Computed values

Formula; Symmetry; System; Functional; Remark; Result; experimental value
α-Zn2BaAs2; Pnma; -; r2SCAN+rVV10; -; compression modulus 62 GPa; -
monoclinic lutetium hafnium oxide Lu2Hf4O11; Cm; -; r2SCAN; -; ε_∞ (r2SCAN) 4.40; -
orthorhombic thorium vanadium oxide ThVO3; Pnma; -; a study of an altermagnet's splitting in HSE06 (with r2SCAN+U's k-mesh correction); from a coarse k-mesh; average altermagnetic spin splitting (HSE06) 0.009 eV; -
cubic calcium hydride CaH2; Fm-3m; -; PBEsol; without LO-TO splitting; highest Γ-point phonon frequency 938 cm⁻¹; -
B2 ScRu; Pm-3m; +0.5% biaxial strain in the (001) plane; PBE; -; cell volume per atom 17 Å³/atom; unstrained ScRu (Pm-3m): volume = 16.43 Å³/atom (diffraction)
hexagonal Pd2Li4HF; P-6m2; -; a learned potential, harmonic, on a structure that the potential relaxed and DFT didn't; -; "lowest zone-center optical phonon frequency (MLIP, imaginary shown as negative) 33 cm⁻¹; highest Γ-point phonon frequency without LO-TO splitting (machine-learning potential) 851 cm⁻¹; lowest phonon frequency at cell-doubling wavevectors from a machine-learning potential (negative if imaginary) 21 cm⁻¹; MLIP minimum phonon frequency ω_min (negative if imaginary, otherwise 0) 0 cm⁻¹; highest phonon frequency from a machine-learned interatomic potential 1064 cm⁻¹; average phonon frequency from a machine-learning interatomic potential 349 cm⁻¹"; -
LiMgVO4; Cmcm; -; Boltzmann equation in r2SCAN; -; "wave-like tunneling fraction of the lattice thermal conductivity at 300 K from the Boltzmann transport equation with r2SCAN 6 %; mean phonon thermal conductivity at 300 K calculated with the r2SCAN functional 8.2 W m⁻¹ K⁻¹; highest-to-lowest directional ratio of lattice thermal conductivity κ_l at 300 K obtained by solving the BTE with r2SCAN force constants 1.14; lowest principal lattice thermal conductivity at 300 K from the phonon Boltzmann equation with r2SCAN force constants 7.78 W m⁻¹ K⁻¹; average phonon linewidth-to-frequency ratio at 300 K from the Boltzmann transport equation with r2SCAN 3.7 %"; -
tetragonal lithium manganese oxide LiMn3O4; P-4m2; -; r2SCAN; -; "crystallographic density D_x 5.04 g/cm³; E_coh per atom 4.84 eV per atom; electronic DOS g(E_F) 0.19 per eV per atom"; -
alpha-CaF2; -; (001) in-plane biaxial strain of -3%, no out-of-plane cell relaxation; PET-MAD-S 1.6 (machine-learned potential); -; "elastic strain energy 16.60 meV per atom; average in-plane stress (σ_xx + σ_yy)/2 (tensile > 0) -7.087 GPa"; -
rhombohedral iron scandium vanadium oxide Fe2ScVO6; R3; start: HSE06; spin-polarised G0W0 from HSE06; -; energy of the lowest unoccupied d state relative to the CBM (G0W0 on HSE06) 0.00 eV; -
hexagonal mercury tantalum sulfide HgTaS2; P63/mmc; -; r2SCAN; -; magnetization M 0.0 μ_B/atom; -
Sr2La2CoN4; I4/mmm; -; r2SCAN; -; "largest atomic magnetic moment 2.05 Bohr magnetons; J_s 0.00 T; energy advantage of parallel spin alignment over the best alternative arrangement -3 meV per magnetic atom"; -
tetragonal NbSiC2; P-4m2; -; LDA; without LO-TO splitting; highest Γ-point phonon frequency 709 cm⁻¹; -
monoclinic barium manganese ruthenium hydride BaMnRuH6; Cc; -; r2SCAN; -; "crystallographic density D_x 4.82 g/cm³; E_hull (compound itself excluded from the hull) -28 meV per atom; E_coh per atom 3.24 eV per atom"; -
GaAl4Sb5O20; Cmmm; -; r2SCAN; -; "conduction-band density of states effective mass 0.31 m₀; electron effective mass in the lightest direction 0.27 m₀; m*_e along the heaviest axis 0.41 m₀; energy of the next band above the CBM at the same k-point, relative to the CBM 0.95 eV; density of states effective mass of holes m_dh 1.47 m₀; smallest principal effective mass of holes 1.07 m₀"; -
hexagonal intermetallic YbPdTl; P-62m; -; PBEsol, quasi-harmonic to first order; -; "average linear thermal expansion coefficient at 300 K (PBEsol) 15.3 10⁻⁶/K; average linear thermal expansion coefficient from 300 to 1000 K calculated with PBEsol 15.6 10⁻⁶/K; PBEsol Grüneisen parameter γ at 300 K 1.76"; -